DFT results

r²SCAN run on Zr4TiSiSb2 (space group I4/mcm) finished: CIE 1976 lightness = 72, redness (a*) = 2, CIE 1976 b* coordinate = 5, CIELAB chroma C* = 5
r2SCAN+U run on Sr2Mn(CO3)F5 (space group No. 14) finished: saturation magnetisation μ_0M_s = 0.29 T
HSE run on In3GaP3Sb(010) (space group No. 38), 20.9 Å film finished: surface energy per unit area = 0.72 J m-2
the Boltzmann equation for a metal (r2SCAN, scaled by Ziman's formula, with PBEsol's spin-orbit correction) run on Ni2SnAs (space group Pmmn), spin-orbit: if heavy finished: r2SCAN Ziman electron-phonon resistivity at 77 K, SOC-corrected where applicable = 3.77 μΩ cm
r2SCAN+D3(BJ) run on C4H6I2N2Zn (space group No. 63) finished: lattice constant a = 8.643 Å, unit cell dimension b = 11.04 Å, cell length c = 10.61 Å, calculated density = 2.633 g/cm3, average nearest-neighbor distance = 1.360 Å, shortest I–X distance (X in the first shell) = 2.542 Å [measured: a = 8.705, b = 11.391, c = 10.512 Å (220 K, diffraction, on the paper's own axes)]
HISS run on CsAuF5 (space group No. 12) finished: lowest zone-center optical phonon frequency (negative if imaginary) = 46.62 cm^-1
r2SCAN+rVV10 run on Ba2InSbP (space group No. 11) finished: modulus of elasticity in shear = 12.0 GPa, elastic modulus (E) = 31.6 GPa, Poisson's ratio = 0.32, calculated density = 4.96 g/cm3, bulk modulus = 29.5 GPa, universal elastic anisotropy (AU) = 0.66
r²SCAN run on BaAuAlSn2 (space group I4mm) finished: ⟨q_Bader⟩(Ba) = 1.27 e, ⟨q_Bader⟩(Au) = -1.44 e, ⟨q_Bader⟩(Al) = 0.95 e, ⟨q_Bader⟩(Sn) = -0.39 e